Simulation summary

ZrFe2Co2Al8 (space group P4/nmm) by DFT (r2SCAN) → density 4.93 g/cc, energy above the convex hull of competing phases 15 meV/atom, cohesive energy (E_coh) 4.52 eV per atom, density of states at the Fermi level 0.34 per eV per atom
breathing pyrochlore CuInCr4S8 by DFT (r2SCAN) → largest site-resolved magnetic moment 2.70 Bohr magnetons, saturation magnetization 0.00 T, energetic preference for ferromagnetism over the lowest-lying alternative ordering -3 meV per magnetic atom [lab value: ordered moment 2.54 μB (A-site ordered spinel (breathing pyrochlore), for Cr, 2 K, powder neutron diffraction)]
Bi3SbTe2 (space group C2/c, monoclinic) by r2SCAN+rVV10 → average volume per atom 32.6 Å³/atom
Mo0.25Nb0.75Pt (space group Pmma, orthorhombic), substitutionally disordered alloy by DFT (r2SCAN) → average NN distance d(Nb–Nb) 2.86 Å, mean first-shell distance R for Nb–Mo pairs 2.79 Å, mean first-shell distance R for Nb–Pt pairs 2.83 Å, average NN distance d(Mo–Mo) 2.76 Å, mean first-shell distance R for Mo–Pt pairs 2.82 Å
Cr2GaC (space group P63/mmc), at 600 K by DFT (r2SCAN) → ω at 50% κ_ph accumulation 113 cm^-1, ω at 90% κ_ph accumulation 223 cm^-1
Ba2HfTiO6 (space group Fm-3m, cubic) by hybrid DFT (HSE06) → calculated minimum direct band gap 4.03 eV, density 7.34 g/cc, energy above the convex hull of competing phases 5 meV/atom
B6C (space group R-3m, rhombohedral) by r2SCAN + SOC (remark: The undoped crystal's own electrons and holes change the coefficient by 10 μV/K or more up to 10²¹ per cm³ at 300 K, up to 10²¹ at 600 K and up to 10²¹ at 900 K, and the second set's often at heavier doping and lower temperature too. Those values hang on the overlap, and on giving electrons and holes the same relaxation time. r2SCAN can close a real gap) → intrinsic Seebeck coefficient at 300 K 47 μV/K, intrinsic Seebeck coefficient at 600 K 45 μV/K, intrinsic Seebeck coefficient at 900 K 36 μV/K
Y3SBr7 (space group P3m1, trigonal) by hybrid DFT (HSE06) → calculated bandgap 4.29 eV
Au2SnBi (space group Cm, monoclinic) by DFT (PBEsol) → calculated bandgap 0.00 eV
Cu2PdF8 (space group P2_1/c, monoclinic) by hybrid DFT (HSE06) → calculated bandgap 2.83 eV
TbSb (space group Fm-3m, cubic), conduction electrons by hybrid DFT (HSE06) → highest power factor normalised by the relaxation time at 300 K 0.98 ×10¹⁰ W/(m K² s), highest power factor normalised by the relaxation time at 600 K 3.8 ×10¹⁰ W/(m K² s), highest power factor normalised by the relaxation time at 900 K 8.5 ×10¹⁰ W/(m K² s)
Sr2NiCuGe4 (space group Amm2) by DFT (r2SCAN) → reflectance dip wavelength 530 nm, reflectance at the dip 38 %
C8H5NiS5 (space group P21) by hybrid DFT (HSE06) → calculated bandgap 1.36 eV
La12Co5Zn (space group Immm, orthorhombic) by DFT (r2SCAN) → density 6.79 g/cc
LiSbF6 (space group R-3, rhombohedral) by DFT (r2SCAN) → m_h (∥ ab) 18 m_e, c-axis hole effective mass 20 m_e
Li3Ce2TiSe6 (space group C2/m, monoclinic) by DFT (r2SCAN) → convex hull distance ΔE_hull 41 meV/atom, cohesive energy (E_coh) 4.43 eV per atom, density 4.78 g/cc
Pt2Al3 (space group P-3m1), -2.4% uniaxial strain along [0001] by DFT (r2SCAN) → mean ε_trans 0.648 %
GdMoO4F (space group P21/c) by r2SCAN+U (remark: the magnetic order is undecided) → largest site-resolved magnetic moment 6.86 Bohr magnetons, saturation magnetization 0.00 T, energetic preference for ferromagnetism over the lowest-lying alternative ordering 0.0 meV per magnetic atom
WN2 (space group Fd-3m, cubic), Li at an interstitial site (Li_i) by r2SCAN with HSE06 band edges → (+/0) thermodynamic transition level above the valence band edge 1.37 eV, (+/0) thermodynamic transition level below the conduction band edge 0.00 eV
YZr3 (space group P6_3/mmc, hexagonal) by DFT (r2SCAN) → ħω_p 3.00 eV, square root of the mean-square Fermi velocity 3.67 ×10⁵ m/s, ρ_0 × λ 22.1 ×10⁻¹⁶ Ω m², minimum plasma energy ħω_p 2.01 eV, largest intraband plasma frequency 3.39 eV, resistivity–mean free path product along the best axis 17.6 ×10⁻¹⁶ Ω m²
Sr3Ga3TaSi2O14 (space group P321, trigonal) by RPBE → low-frequency dielectric constant 15.6 [lab value: static permittivity 17.9 (Ca3Ga2Ge4O14 type, single crystal, along c)]
Y2W3O12 (space group C2/c, monoclinic) by r2SCAN0 → calculated minimum direct band gap 7.18 eV, density 5.18 g/cc, energy above the convex hull of competing phases 35 meV/atom [lab value: Y2W3O12 (Pbcn): density 4.4 g/cm³]
GdNHBr (space group P6_3mc, hexagonal) by r2SCAN+rVV10 → m_e* in the ab plane 22 m_e
CaPd3Sn2 (space group C2/m, monoclinic) by DFT (r2SCAN) → density of states at the Fermi level 0.46 per eV per atom
WMo2Te2Se4 (space group P3m1, trigonal) by r2SCAN+rVV10 → minimum Mo–Se interatomic distance 2.54 Å, minimum W–Se interatomic distance 2.55 Å, minimum Mo–Te interatomic distance 2.69 Å
Y3In3TiTe8 (space group R-3m, rhombohedral) by r2SCAN+rVV10 → 298 K rms displacement ⟨u_c²⟩^(1/2) of tellurium atoms 0.110 Å, rms displacement of Te perpendicular to c at 298 K 0.106 Å
Ba2OSe (space group Pmn2_1, orthorhombic) by r2SCAN+rVV10 → bulk modulus B 49 GPa
Mg6AgZn3 (space group P6_3mc, hexagonal) by r2SCAN, for the best-conducting or the mean polarisation → lowest plasmon energy (best-conducting or mean polarization) 10.85 eV
SrTiSi2O7 (space group C2, monoclinic) by DFT (r2SCAN) → bulk modulus B 147 GPa
SrAg4In4 (space group I4/m) by DFT (r2SCAN) → Sr-site V_zz -4.13 ×10²¹ V/m², η of the EFG at Sr 0.00, magnitude of C_Q(Sr) 30.4 MHz, frequency of the uppermost Sr NQR line 5.07 MHz, Ag-site V_zz -5.01 ×10²¹ V/m², η of the EFG at Ag 0.22
Y3Au (space group Pnma), (001) surface, ending in Au over Y by DFT (r2SCAN) → change in distance of the outermost Au atoms from the slab midplane on relaxation -0.56 Å
La11Cr4HfN20 (space group P4, tetragonal) by DFT (r2SCAN) → E_form -1.35 eV per atom